| Formula | Space group | Method | Result | experimental value |
|---|---|---|---|---|
| orthorhombic NiAlF5 | Immm, No. 71 | r2SCAN+U | largest spin moment within a sphere 1.75 μB | - |
| BaSc2As2 | I4/mmm | r2SCAN+rVV10 | largest spin moment within a sphere 0.42 μB | - |
| Sr2CuTeO6 | I4/m | r²SCAN | largest spin moment within a sphere 0.68 μB | ordered moment = 0.69 μB (tetragonal double perovskite, powder, for Cu, 1.5 K, neutron diffraction) |
| cubic manganese | Im-3m, No. 229 | r²SCAN | largest spin moment within a sphere 3.84 μB; best other order less best altermagnet -87 meV per magnetic atom | Mn (I-43m): ordered moment = 0.6 μB (for Mn) |
| YMnGe | Pnma | r²SCAN | largest spin moment within a sphere 3.84 μB; best other order less best altermagnet -26 meV per magnetic atom | - |
| LiPbPuO5 | C2/c | r2SCAN+U | largest spin moment within a sphere 1.10 μB; mean spin splitting in the top 1 eV of filled states 0.030 eV; mean spin splitting in the bottom 1 eV of empty states 0.023 eV; best other order less best altermagnet -0.2 meV per magnetic atom | - |
| tetragonal Sc5Co4Ir | P4/mmm, No. 123 | r²SCAN | largest spin moment within a sphere 1.22 μB | - |
| tetragonal Hf2PtAg3 | P4mm, No. 99 | r²SCAN | largest spin moment within a sphere 0.18 μB | - |